With r2SCAN+rVV10, we obtain for La₃PSb (Pnma) a shortest La–P bond length of 2.82 Å and a shortest La–Sb bond length of 3.36 Å.
With DFT-r2SCAN, we obtain for Al₄O₁₂Si₃ (C2/c) a calculated energy band gap of 6.14 eV.
Calculations on EuF₄Mg (Cmcm) with r2SCAN shifted to the HSE06 gap yield a direct absorption onset at α = 1 μm⁻¹ of 4.35 eV, a calculated onset energy in excess of the band gap E_g of 1.20 eV, a direct absorption onset at α = 10 μm⁻¹ of 5.15 eV, a coefficient of direct absorption for 589 nm light of 0.00 per μm and an ideal solar conversion efficiency of a 0.5 micron thick PV cell without phonon-assisted absorption of 0.4 %.
Calculations on Nb6Co16Ge7 (Fm-3m) with DFT-r2SCAN yield an average volume per atom of 12.7 A^3/atom.
With r2SCAN with HSE06 band edges, we obtain for a B_{C} center in CN₄Si₂ (Aea2) (remark: further charges may be stable) an unpaired electron number in the q = 0 state of 1 and an unpaired electron number in the q = -1 state of 0.00.
Calculations on SrCo2Br6 (C2/c) with r2SCAN+U+rVV10 yield an average volume per atom of 30.4 A^3/atom.
With r2SCAN+rVV10 with HSE06 band edges, we obtain for an O_{Sb} center in Al₄InSb₅ (Imm2) (crystallographic site 2b, atomic coordinates (0, 0.5, 0.22)) a (1+/1-) level relative to the valence band maximum of 0.22 eV and a (1+/1-) level's depth below the conduction band minimum of 1.38 eV.
With DFT-HSE06, we obtain for the tetragonal CuInS₂(110)/tetragonal AlInP₂(112) [zincblende (110)] interface, coincidence cell 2 (remark: not checked against measurements) a VBO (CuInS₂ − AlInP₂) of 0.11 eV and a CBO (CuInS₂ − AlInP₂) of -0.88 eV.
Calculations on an Al_{Si} center in Cu₂SiTe₃ (Cc) with DFT-HSE06 yield a (0/1-) level relative to the valence band maximum of 0.03 eV and a (0/1-) level's depth below the conduction band minimum of 0.84 eV.
With DFT-PBEsol, we obtain for HgPb₃Te₄ (P1) (ordered P1 structure with 46% unlike-atom pairs) an E_f of -0.27 eV/atom.
Measurements on GaNi (Pm-3m) find a volume of 12.02 Å³/atom (diffraction). With DFT-r2SCAN, we obtain for GaNi (P6/mmm) an average volume per atom of 13.9 A^3/atom.
With DFT-r2SCAN, we obtain for CaSeO3 (Pnma) a vibrational contribution to the free energy at 50 K of 63 meV per atom, a vibrational contribution to the free energy at 100 K of 61 meV per atom, a vibrational contribution to the free energy at 200 K of 50 meV per atom, a vibrational contribution to the free energy at 298 K of 32 meV per atom, a vibrational contribution to the free energy at 600 K of -62 meV per atom and a vibrational contribution to the free energy at 1000 K of -242 meV per atom.
Calculations on Rb₂S₂ (Immm) with DFT-HSE06 yield an optical permittivity ε_opt of 2.72, a refractive index of 1.65, a n_max − n_min of 0.098, a below-gap reflectance of 0.060 and an electronic polarisability of 12.6 Å³ per formula unit.
With r2SCAN+rVV10 with HSE06 band edges, we obtain for a β-WP₂(010) contact on cubic InAs(100) (remark: this method failed a lab check: a barrier's change between two metals on one substrate) a Schottky barrier Φ_n of -0.16 eV and a Schottky barrier Φ_p of 0.45 eV.
With DFT-r2SCAN, we obtain for glassy Zr₈₀N₂₀ (remark: a learned potential made the glass; not converged) a Seebeck coefficient (300 K) of 2.6 μV/K.
Calculations on AlAuMnPd (F4̄3m) with DFT-r2SCAN yield a position of the reflectivity dip of 450 nm and a reflectance R(λ_dip) of 32 %.
With DFT-PBEsol, we obtain for K2AcLuSe4 (P2/m) a static dielectric constant of 13.5.
Calculations on Pd₄Se₂Te₃ (C2/m) with DFT-r2SCAN yield a L* of 88, a colour parameter a* of -1, a CIELAB b* of 7 and a CIE 1976 a,b chroma of 7.
With DFT-HSE06, we obtain for the (1 0 0) face of Co₂PtSi₂ (P4/mbm) (film 13.2 angstroms in thickness) (remark: doubtful: it includes the strain energy of another functional's geometry) a surface energy of 2.17 J m-2.
With DFT-r2SCAN, we obtain for FrTe2O6 (R-3m) an average volume per atom of 15.9 A^3/atom.
Calculations on DySbSc (P4/nmm) with DFT-r2SCAN yield a shear modulus of 47 GPa and a Young's modulus (Y) of 117 GPa.
With DFT-HSE06, we obtain for a Fe_{Li} center in LiN₃Si₂ (Cmc2₁) a (1-/2-) level relative to the valence band maximum of 6.00 eV, a (1-/2-) level's depth below the conduction band minimum of 0.51 eV, a (2-/3-) level relative to the valence band maximum of 6.03 eV and a (2-/3-) level's depth below the conduction band minimum of 0.47 eV.
With r2SCAN+rVV10, we obtain for trimeric F₄OTc a Curie–Weiss temperature of -0.56 K.
Experiment gives unstrained BaO3Ti (trigonal, R3m) a static permittivity of 500 (173 to 203 K, approximate, below 1e8 Hz). Calculations on rhombohedral BaO₃Ti (R3m) ((112̄0) in-plane biaxial strain of +1.6%) with DFT-r2SCAN (remark: doubtful: two programs disagree under PBEsol) yield a static dielectric constant of 30.2.